Simulation summary

crystal & symmetry & theory & result & expt. \\
\hline
Ga5Ir2Sc5 & No. 71 & r²SCAN & modulus of rigidity (G) 67 GPa; elastic modulus 167 GPa & - \\
Mn2BiO5 & No. 55 & r2SCAN+U & modulus of rigidity (G) 72.0 GPa; elastic modulus 185 GPa; Poisson ratio (ν) 0.29; theoretical density 7.08 g/cm³; bulk modulus 137 GPa; universal elastic anisotropy (AU) 0.38 & density = 7.133 g/cm³ (pycnometry), bulk modulus = 138 GPa (synchrotron powder XRD in diamond anvil cell) \\
Zr6Sb2P & No. 189 & r²SCAN & modulus of rigidity (G) 55.1 GPa; elastic modulus 144 GPa; Poisson ratio (ν) 0.31; theoretical density 7.12 g/cm³; bulk modulus 126 GPa; universal elastic anisotropy (AU) 0.32 & - \\
Rb3Fe2S4 & Pnma & r2SCAN+rVV10 & modulus of rigidity (G) 14.3 GPa; elastic modulus 36.5 GPa; Poisson ratio (ν) 0.28; theoretical density 3.42 g/cm³; bulk modulus 27.4 GPa; universal elastic anisotropy (AU) 0.04 & - \\
Ti6SiN4 & No. 63 & r²SCAN & modulus of rigidity (G) 133 GPa; elastic modulus 333 GPa & - \\
MnK2H4 & No. 62 & r²SCAN & modulus of rigidity (G) 6 GPa; elastic modulus 17 GPa & - \\
BaSrCaAu2 & C2/m & r²SCAN & modulus of rigidity (G) 12.2 GPa; elastic modulus 32.1 GPa; Poisson ratio (ν) 0.31; theoretical density 6.11 g/cm³; bulk modulus 27.8 GPa; universal elastic anisotropy (AU) 0.25 & - \\
ReW2Si & No. 131 & r²SCAN & modulus of rigidity (G) 137 GPa; elastic modulus 359 GPa & - \\
ordered Hf0.5Ti0.5Au2 & No. 123 & r²SCAN & modulus of rigidity (G) 46.1 GPa; elastic modulus 126 GPa; Poisson ratio (ν) 0.37; theoretical density 15.9 g/cm³; bulk modulus 160 GPa; universal elastic anisotropy (AU) 8.1 & - \\
Sc3Te4 & Cmmm & r2SCAN+rVV10 & modulus of rigidity (G) 35.2 GPa; elastic modulus 86.4 GPa; Poisson ratio (ν) 0.23; theoretical density 5.45 g/cm³; bulk modulus 52.7 GPa; universal elastic anisotropy (AU) 0.52 & - \\
Pd3NiTi2HfAs4 & No. 6 & r²SCAN & modulus of rigidity (G) 58.4 GPa; elastic modulus 154 GPa; Poisson ratio (ν) 0.32; theoretical density 8.72 g/cm³; bulk modulus 139 GPa; universal elastic anisotropy (AU) 0.22 & - \\
NiLaP2 & No. 119 & r²SCAN & modulus of rigidity (G) 70.8 GPa; elastic modulus 176 GPa; Poisson ratio (ν) 0.24; theoretical density 5.84 g/cm³; bulk modulus 113 GPa; universal elastic anisotropy (AU) 0.19 & - \\